Task: estimate the r2SCAN+rVV10 result for La₃AlCrSe₇ (lanthanum aluminum chromium selenide) (space group P1) (remark: without LO-TO splitting).
Answer: highest phonon wavenumber at q = 0 (without LO–TO splitting) 394 cm-1

Task: estimate the PBEsol result for AgInTe₂ (silver indium telluride) (space group I4̄2m) (remark: without LO-TO splitting).
Answer: highest phonon wavenumber at q = 0 (without LO–TO splitting) 211 cm-1
Experiment gives AgInTe2 (I-42d) a highest zone-centre phonon of 168 cm⁻¹ (far-infrared reflectivity).